Calculated properties

rocksalt ClCs (Fm-3m) by DFT-PBE -> average linear thermal expansion coefficient at 300 K 42.40 ppm/°C, macroscopic Grüneisen parameter at 300 K 1.689, Cp (300 K) 52.50 J/(mol K), S(298.15 K) 108.28 J/(mol K); vs lab value: ClCs (ClCs type, Pm-3m): Grüneisen parameter 2.043 (286 K); ClCs (Pm-3m): heat capacity 52.6 J/(mol K) (298 K), standard entropy 101 J/(mol K) (298.15 K, evaluated compilation); ClCs (cubic, Pm-3m): linear thermal expansion coefficient 45 10⁻⁶/K
scheelite-type CaMoO4 (I4_1/a) by DFT-PBEsol -> average linear thermal expansion coefficient at 300 K 12.48 ppm/°C, macroscopic Grüneisen parameter at 300 K 1.246, Cp (300 K) 115.08 J/(mol K), S(298.15 K) 123.12 J/(mol K); vs lab value: linear thermal expansion coefficient 15.9 10⁻⁶/K (scheelite, polycrystal, 298 to 1123 K, dilatometry), Grüneisen parameter 0.884 (293 K, Hill average from single-crystal elastic constants), heat capacity 114.3 J/(mol K) (single crystal, 298 K), standard entropy 29.3 cal/(mol K) (298 K)
AlB2-type B2Zr (P6/mmm) by PET-OMAD-S (machine-learned potential) -> average linear thermal expansion coefficient at 300 K 6.002 ppm/°C, macroscopic Grüneisen parameter at 300 K 1.448, Cp (300 K) 50.22 J/(mol K), S(298.15 K) 38.22 J/(mol K); vs lab value: linear thermal expansion coefficient 5.9 10⁻⁶/K (300 to 1300 K), heat capacity 48.24 J/(mol K) (298.15 K, adiabatic calorimetry), standard entropy 35.9 J/(mol K) (298 K)
ordered Zn0.75Cd0.25Te (P-43m) by DFT-PBEsol -> average linear thermal expansion coefficient at 300 K 7.566 ppm/°C, macroscopic Grüneisen parameter at 300 K 0.812, Cp (300 K) 48.50 J/(mol K), S(298.15 K) 85.06 J/(mol K)
zincblende GaN (F-43m) by DFT-PBEsol -> average linear thermal expansion coefficient at 300 K 3.879 ppm/°C, macroscopic Grüneisen parameter at 300 K 0.846, Cp (300 K) 35.58 J/(mol K), S(298.15 K) 32.78 J/(mol K); vs lab value: GaN (P63mc): standard entropy 36.5 J/(mol K) (powder, 298 K, heat-capacity calorimetry); GaN (hexagonal, P63mc): linear thermal expansion coefficient 5.59 10⁻⁶/K (used for in-plane mismatch); GaN (wurtzite, P63mc): heat capacity 36.8 J/(mol K) (300 K)
Al4N3P (P-43m) by PET-OMAD-S (machine-learned potential) -> average linear thermal expansion coefficient at 300 K 1.215 ppm/°C, macroscopic Grüneisen parameter at 300 K 0.248, Cp (300 K) 140.64 J/(mol K), S(298.15 K) 111.44 J/(mol K)
Pt (Fm-3m) by DFT-PBEsol -> average linear thermal expansion coefficient at 300 K 8.262 ppm/°C, macroscopic Grüneisen parameter at 300 K 2.572, Cp (300 K) 25.78 J/(mol K), S(298.15 K) 40.87 J/(mol K); vs lab value: linear thermal expansion coefficient 8.9 10⁻⁶/K (fcc, 293 to 313 K), Grüneisen parameter 2.63 (at normal volume (V/V0 = 1)), heat capacity 26.1 J/(mol K), standard entropy 41.63 J/(mol K) (fcc, 298 K)
LuNa3S6Y2 (C2/m) by PET-OMAD-S (machine-learned potential) -> average linear thermal expansion coefficient at 300 K 17.21 ppm/°C, macroscopic Grüneisen parameter at 300 K 1.301, Cp (300 K) 286.1 J/(mol K), S(298.15 K) 387.2 J/(mol K)